Computed values

According to r²SCAN+rVV10, C₇H₁₆N₂O₄S in P1̄, no. 2 has a closest H–O contact distance of 0.98 Å, a closest H–N contact distance of 1.05 Å, a closest C–H contact distance of 1.09 Å, a closest C–N contact distance of 1.43 Å and a closest O–S contact distance of 1.46 Å.

At the r²SCAN + SOC level, Ag₃Rh(PO₄)₂ in C2/m, no. 12 shows an undoped thermopower S at 900 K with relaxation time inversely proportional to the DOS of -811 μV K⁻¹.

At the hybrid DFT (HSE06) level, kyanite (Al₂SiO₅) (temperature: 300) shows a BTE-predicted c-direction phonon thermal conductivity κph at 300 K in HSE06 of 23.04 W/mK. As measured, Al2SiO5 (P-1) has a thermal conductivity of 17.4 W/(m K) (kyanite, polycrystal, 298 K).

At the PBE0 level, half-Heusler ZrCoSb in F-43m shows a calculated band gap of 2.27 eV.

According to DFT (r2SCAN), Pd₈In₂Al in Immm, no. 71 has an unscreened plasma energy of the conduction electrons of 5.05 eV, a lowest of the three principal unscreened plasma energies of 4.47 eV, a localised surface plasmon Q factor (−ε1/ε2) for 633 nm light of 0.58, an opaque-surface solar absorptance α_sol of 34 %, a visible light transmittance of a 10 nm film of 29 % and a width of the energy range where the principal components of Re ε differ in sign of 0.00 eV.

At the DFT (r2SCAN) level, Mg₃IrPd₂Ga₃ in P6̄2m, no. 189 shows a maximum ρλ over the transport axes of 17.5 ×10⁻¹⁶ Ω m².

At the DFT (r2SCAN) level, BiMnF₆ in R3̄, no. 148 (with the lattice vectors of BiRuF₆) shows a mean nearest-neighbour (NN) spacing of 1.976 Å and an avg. NN distance at the Mn site (6 neighbors) of 1.934 Å.

According to DFT (r2SCAN), NdCuIn in P-62m has an ε2 at 3 eV excluding the intraband (Drude) term of 17 and an ε2 at 5 eV excluding the intraband (Drude) term of 7.2.

At the r²SCAN+U+rVV10 level, Cs₃TlMn₂I₈ in P3̄m1, no. 164 shows an energy above the hull (EAH) of 65 meV/atom, a crystal density of 4.26 g/cm³ and a formation enthalpy with spin-orbit coupling of -1.169 eV/atom.

According to DFT (r2SCAN), KIn₃Cr₂VCl₁₂ in P1, no. 1 has a crystal density of 3.47 g/cm³ and an energy of cohesion of 3.29 eV/atom.

According to r²SCAN with HSE06's shift, amorphous Sb55As9Se19Te17 (remark: a learned potential made the glass) has a n (λ = 1550 nm) of 5.364.

At the r²SCAN+U level, Ca₂CrSbO₆ in P2₁/m, no. 11 shows a modulus of rigidity (G) of 97.5 GPa, a Young's modulus E of 246 GPa, a transverse contraction ratio of 0.26, a crystal density of 5.05 g/cm³, a hydrostatic bulk modulus of 172 GPa and an A^U of 0.08.

According to DFT (r2SCAN), SrNiSn₃ in Pmn2₁, no. 31 has an optical reflectivity R at 450 nm of 57 %, an optical reflectivity R at 550 nm of 62 %, an optical reflectivity R at 633 nm of 62 % and an optical reflectivity R at 650 nm of 61 %.

According to Boltzmann equation in r²SCAN+U, Na₂Ni₅O₁₀ in C2/m, no. 12 (temperature: 300) (remark: without scattering by spins) has a r2SCAN+U BTE lattice thermal conductivity κ_lat at 300 K, averaged over x, y and z of 9.64 W/mK, a lattice thermal conductivity along the least conductive direction at 300 K (r2SCAN+U) of 1.61 W/mK and a κL,max/κL,min (r2SCAN+U, 300 K) of 9.

At the r²SCAN+U level, CaPaMo₂O₈ in I4̄, no. 82 shows a total ms (with SOC) of 2.99 μB per formula unit.

At the r²SCAN+rVV10 level, amorphous Si-Al-Ca-O (cation ratio Si:Al:Ca = 80:12:8) (remark: a learned potential made the glass; this method failed its lab check; its conductivities tend to be low) shows an Allen–Feldman κ at 600 K of 1.13 W/mK.

According to r²SCAN + SOC, holes in BaInAsO in Pmc21 (remark: The undoped crystal's own electrons and holes change the coefficient by 10 μV/K or more up to 10¹⁸ per cm³ at 600 K and up to 10¹⁹ at 900 K, and the second set's often at heavier doping and lower temperature too. Those values hang on the gap, and on giving electrons and holes the same relaxation time. r2SCAN usually makes a gap too narrow. HSE06 gives these bands a gap of 1.08 eV) has a 900 K Seebeck coefficient when doped to 1e+18 carriers per cubic centimeter of 68 μV K⁻¹, a 900 K Seebeck coefficient when doped to 1e+19 carriers per cubic centimeter of 427 μV K⁻¹, a 900 K Seebeck coefficient when doped to 1e+20 carriers per cubic centimeter of 258 μV K⁻¹ and a 900 K Seebeck coefficient when doped to 1e+21 carriers per cubic centimeter of 89 μV K⁻¹.

At the DFT (r2SCAN) level, FePtAl₂ in Fm3̄m, no. 225 shows a plasma frequency of 2.66 eV, a root mean square (RMS) electron velocity on the Fermi surface of 3.44 ×10⁵ m/s and an interconnect figure of merit ρλ of 25.6 ×10⁻¹⁶ Ω m².

According to DFT (r2SCAN), NbSiO₄ in Pmmn, no. 59 has an atomic volume of 11.6 A^3/atom.

At the hybrid DFT (HSE06) level, AgZn₂WO₆ in C2/m, no. 12 shows a calculated band gap of 1.87 eV.

According to hybrid DFT (HSE06), Sc6AtO12 in R-3 has a maximum absolute local magnetic moment on O (atomic-sphere integration) of 0.14 μ_B.

According to r²SCAN+rVV10 with HSE06 band edges, rock salt-type KBr(001) with an Au(111) overlayer has an n-type barrier height of 3.19 eV.

At the DFT (r2SCAN) level, MgHfPt in Pnma, no. 62 shows an ε2 at 3 eV excluding the intraband (Drude) term of 12 and an ε2 at 5 eV excluding the intraband (Drude) term of 7.8.

At the r²SCAN + SOC level, CrMnAl₄ in P4/mmm, no. 123 shows a total spin magnetisation (μ₀M_spin) of 0.05 T.

According to r²SCAN shifted to the HSE06 gap, MgBe₂H₆ in Ibam, no. 72 has a n (E ∥ a, λ = 589 nm) of 1.74, a b-axis refractive index at 589 nm of 1.70 and a n (E ∥ c, λ = 589 nm) of 1.70.

According to r²SCAN+U, SrCaCrTiO6 in C2/c has a bulk modulus of 190 GPa.

According to hybrid DFT (HSE06), HfSi₂C₃ in P3m1, no. 156 has a calculated width of the largest electronic gap close to EF of 1.726 eV and a calculated E_LUMO − E_HOMO of 1.726 eV.

According to DFT (r2SCAN), Mg₂TcO₄ in Imm2, no. 44 has a site magnetic moment (max.) of 1.39 μ_B, a net magnetization of 0.00 T and an energy change from FM to the most stable non-FM ordering of -106 meV per magnetic atom.

At the rev-vdW-DF2 level, fcc calcium shows an atomic volume of 40.6 A^3/atom. In the lab, Ca (Fm-3m) shows a volume of 43.93 Å³/atom (298 K, diffraction).

At the DFT (r2SCAN) level, ScRhSi₂ in Pnma, no. 62 shows a Sc a-axis RMS displacement at 298 K of 0.075 Å, an rms displacement of Sc along the b axis at 298 K of 0.071 Å, a root-mean-square displacement of scandium along the c axis at 298 K of 0.064 Å, a Rh a-axis RMS displacement at 298 K of 0.058 Å, an rms displacement of Rh along the b axis at 298 K of 0.062 Å and a root-mean-square displacement of rhodium along the c axis at 298 K of 0.059 Å.

At the DFT (r2SCAN) level, SrMgAu₂Al in I4̄m2, no. 119 shows a L* of 88, an a* (CIELAB colour) of 0.00, a CIE 1976 b* coordinate of 9 and a CIELAB chroma C* of 9.

According to DFT (r2SCAN), Sr₃MgPt₈ in R3m, no. 160 has a Bader partial charge averaged over Sr sites of 1.38 e, a Bader partial charge averaged over Mg sites of 1.58 e and a Bader partial charge averaged over Pt sites of -0.71 e.